First-principles data

formula; space group; theory; remark; enthalpy of formation [eV per atom]; lab value
CuBaSbSe3; Pbam; r2SCAN+rVV10; -; -1.00; -
Nb4MgO10; P1; DFT-r2SCAN; -; -2.84; -
HgMg3S3Te; Pmm2; DFT (LDA); -; -1.10; -
tetragonal BiOI; P4/nmm; r2SCAN, corrected for spin-orbit coupling; -; -0.89; -
PbTaSe2; P-6m2; BEEF-vdW; -; -0.62; -
Co7Mg4As6; Im-3m; DFT-r2SCAN; -; -0.32; -
green phase CuY2BaO5; -; r2SCAN+U; -; -3.07; formation enthalpy = -2660 kJ/mol (orthorhombic Pnma, 298 K, dissolution calorimetry)
Na2Au2SeS5; C2; DFT-r2SCAN; -; -0.44; -
NbTiGe4; F222; DFT-PBEsol; -; -0.48; -
TiVCr2N4; Pmmm; DFT-PBEsol; doubtful; -1.07; -
Al2Au4Sr3; C2/m; DFT-PBEsol; -; -0.67; -
MgTa2Mn; P4/mmm; DFT-r2SCAN; -; 0.01; -
InSiPS2; P2; r2SCAN+rVV10; -; -0.57; -
Co2La5Sb; I4/mcm; DFT-r2SCAN; -; -0.37; -
CdS2; P2_1/c; r2SCAN+rVV10; -; -0.49; -
HfCa2Se4; I4/mmm; DFT-PBEsol; -; -1.45; -
ordered KI0.25Br0.75; Pm-3m; r2SCAN+rVV10; -; -1.89; -
CrVB4; I-4m2; DFT-r2SCAN; -; -0.55; -
PdIrGe2; P2_1/m; DFT-r2SCAN; -; -0.41; -
FeTaGe; Pnma; r2SCAN+rVV10; -; -0.30; -
AlTi3B4; Pmmm; DFT-HSE06; doubtful: it includes the strain energy of another functional's geometry; -0.94; -
ordered Mo0.75W0.25S3; P1; DFT-HSE06; doubtful: it relaxed to a cell whose proportions differ from the given one's by over 8%; -0.39; -
SnZnCu2Te2Se2; C2; r2SCAN+rVV10; -; -0.34; -
SnVSSe3; Pm; SevenNet-l3i5 (machine-learned potential); doubtful: it includes the strain energy of another functional's geometry; -0.47; -